Calculated properties

Compound; Space group; System; Method; Remark; Maximum zone-center phonon frequency (no LO-TO splitting) [cm^-1]; observed
CdB2O4; Cccm; -; SevenNet-l3i5 (machine-learned potential); without LO-TO splitting; 1109; -
Cd2FeGeO4; P1; -; r²SCAN+U; without LO-TO splitting; 723; -
InTaF6; #148; -; DFT-r2SCAN; without LO-TO splitting; 686; -
SrZn2GaSn; #44; -; PET-MAD-S 1.6 (machine-learned potential); without LO-TO splitting; 212; -
NbBSe; #166; +1.5% uniaxial deformation along [1-100]; rVV10; without LO-TO splitting; 633; -
CdSnS2; R-3m; -; DFT-r2SCAN; without LO-TO splitting; 253; -
Ag2SnTeSe2; #36; -; r²SCAN+rVV10; without LO-TO splitting; 245; -
Ag2InBS4; #82; -; DFT-r2SCAN; without LO-TO splitting; 595; -
Nb3Hf3GeSi2; #189; -; PET-OMat-S (machine-learned potential); without LO-TO splitting; 369; -
FeNi2Te4; #12; (001) biaxial strain, ε = +2%; CHGNet 0.3.0 (machine-learned potential); without LO-TO splitting; 189; -
Rh2AgZn3; #123; -; SevenNet-l3i5 (machine-learned potential); without LO-TO splitting; 204; -
orthorhombic silicon(IV) sulfide; -; +3% uniaxial deformation along [100]; r²SCAN+D3(BJ); without LO-TO splitting; 625; unstrained SiS2 (bulk chain structure of edge-sharing tetrahedra, Ibam): highest zone-centre phonon 630 cm⁻¹ (Raman)
Sr2Sb2O2S3; #12; (001) biaxial strain, ε = +2.4%; DFT-r2SCAN; without LO-TO splitting; 642; -
ScMn5; #216; -; DFT-r2SCAN; "not the ground state; doubtful; without LO-TO splitting"; 354; -
argon; #223; at 1.5 gigapascals; DFT (LDA); without LO-TO splitting; 208; -
YBi2TaO8; Cmmm; -; DFT-r2SCAN; "has imaginary modes; without LO-TO splitting"; 735; -
manganese monoselenide; #186; -; DFT-r2SCAN; without LO-TO splitting; 218; -
AlNb4Mo5; #123; -; PET-OMat-S (machine-learned potential); without LO-TO splitting; 329; -
Nb10Mo; #12; -; DFT-PBEsol; without LO-TO splitting; 223; -
ZrAuIn2; #123; -; DFT-PBEsol; without LO-TO splitting; 201; -
Y3Fe2In; P4/mmm; -; DFT-PBEsol; without LO-TO splitting; 182; -
NaZn2AlS4; #121; -; vdW-DF3-opt2; without LO-TO splitting; 437; -
YGa3; Pm-3m; -2% biaxial strain in the (001) plane; DFT-PBEsol; without LO-TO splitting; 226; -
LiLuOS; #129; -; PET-MAD-S 1.6+D3(BJ) (machine-learned potential); without LO-TO splitting; 598; -